Computed values

Q: What does PBEsol give for bismuth antimonate (space group P1)?
A: The polycrystalline transverse sound velocity is 2.512 km s⁻¹ and the θD from elastic constants is 348.9 K.

Task: estimate the r²SCAN+rVV10 result for alpha-K2Hg3Ge2S8.
Answer: formation energy per atom -0.66 eV per atom

Q: What does HSE06 + spin-orbit coupling give for conduction-band electrons in Ca2ZnPN (space group P21/m)?
A: The Seebeck coefficient α for a doping density of 1e+18/cm³ at 900 K is -750 μV K⁻¹, the Seebeck coefficient α for a doping density of 1e+19/cm³ at 900 K is -552 μV K⁻¹, the Seebeck coefficient α for a doping density of 1e+20/cm³ at 900 K is -355 μV K⁻¹ and the Seebeck coefficient α for a doping density of 1e+21/cm³ at 900 K is -165 μV K⁻¹.

Q: What does r2SCAN give for the Zr-Co-Bi compound Zr4CoBi2 (space group I4/mcm)?
A: The real permittivity ε′ at 633 nm is 7.9 and the imaginary part of the dielectric constant at a wavelength of 633 nm is 20.

Task: estimate the HSE06 + spin-orbit coupling result for holes in Bi4MgO8 (space group P-1).
Answer: Seebeck coefficient α for a doping density of 1e+18/cm³ at 300 K 614 μV K⁻¹, Seebeck coefficient α for a doping density of 1e+19/cm³ at 300 K 417 μV K⁻¹, Seebeck coefficient α for a doping density of 1e+20/cm³ at 300 K 231 μV K⁻¹ and Seebeck coefficient α for a doping density of 1e+21/cm³ at 300 K 92 μV K⁻¹

Task: estimate the r2SCAN result for diindium trisulfide (space group R-3c) (T = 300 K).
Answer: phonon thermal conductivity 3.8 W/m-K, κ_lat without phonon-isotope scattering 3.8 W/m-K, lattice thermal conductivity at a crystallite size of 100 nm 2.3 W/m-K, lattice component of thermal diffusivity 2.2 mm²/s, isochoric heat capacity per unit volume 1.71 MJ/(m³ K) and specific-heat-weighted anharmonic phonon linewidth in percent of frequency 3.0

Q: What does r2SCAN give for the La-Pt-In-Sn compound La2Pt3InSn4 (space group P-4m2)?
A: The La 5d partial density of states at the Fermi level per eV per La atom is 0.48, the La 4f partial density of states at the Fermi level per eV per La atom is 0.11, the Pt 5d partial density of states at the Fermi level per eV per Pt atom is 0.18, the In 5s partial density of states at the Fermi level per eV per In atom is 0.042, the In 5p partial density of states at the Fermi level per eV per In atom is 0.14 and the Sn 5s partial density of states at the Fermi level per eV per Sn atom is 0.047.

Task: estimate the r2SCAN result for cesium lead antimonide (CsPbSb) (space group P63mc).
Answer: stiffness matrix element C13 12.38 GPa, stiffness matrix element C33 31.29 GPa, stiffness matrix element C44 12.65 GPa, isotropic Poisson ratio (VRH) 0.269, longitudinal wave velocity of the polycrystalline aggregate 2.407 km s⁻¹ and polycrystalline transverse sound velocity 1.353 km s⁻¹

Q: What does r²SCAN+rVV10 give for C2H5NS (space group P21/c)?
A: The volume per atom is 10.1 Å^3/atom.
In experiments on C2H5NS (P21/c), the volume is 10.51 Å³/atom (100 K, diffraction).

Task: estimate the r2SCAN result for C16 Zr2Ni(310) (space group I4/mcm) (spin-unpolarized).
Answer: γ_surf 1.90 J m⁻²

Q: What does r2SCAN give for tricobalt boride (space group I-4)?
A: The G is 105 GPa and the E is 275 GPa.
In experiments on Co3B (amorphous), the Young's modulus is 176.5 GPa (293 K).

Q: What does TM give for the Ti-Ir-Pt-Al compound Ti3Ir2PtAl3 (space group P-62m)?
A: The density of states N(E) averaged over approximately EF ± 0.2 eV is 0.396 states/eV per atom.